Within DFT-PBEsol, MgAg<sub>2</sub>SiS<sub>4</sub> (I-42m) (same cell size and shape as MgAg<sub>2</sub>GeS<sub>4</sub>) is found to have a minimum optical phonon frequency ω<sub>min</sub> at the Γ point (imaginary modes negative) of 54.24 1/cm, a mean high-frequency relative permittivity of 6.109 and an isotropically averaged refractive index n(λ → ∞) of 2.472. the Cu-Ag compound CuAg<sub>6</sub> (R-3m) (under an applied pressure of 10 GPa) was studied in DFT-r2SCAN, where its density of states within about 0.2 eV of the Fermi energy equals 0.266 states/eV per atom. Within DFT-r2SCAN, Ni2GaGe (P21) is found to have a reflectivity for light of wavelength 450 nm of 48 %, a reflectivity for light of wavelength 550 nm of 54 %, a reflectivity for light of wavelength 633 nm of 57 % and a reflectivity for light of wavelength 650 nm of 58 %. L12 LuPd<sub>3</sub> was studied in vdW-DF3-opt2, where its lattice parameter along the a axis equals 4.048 Å. In the lab, it shows a = 4.029 Å (diffraction).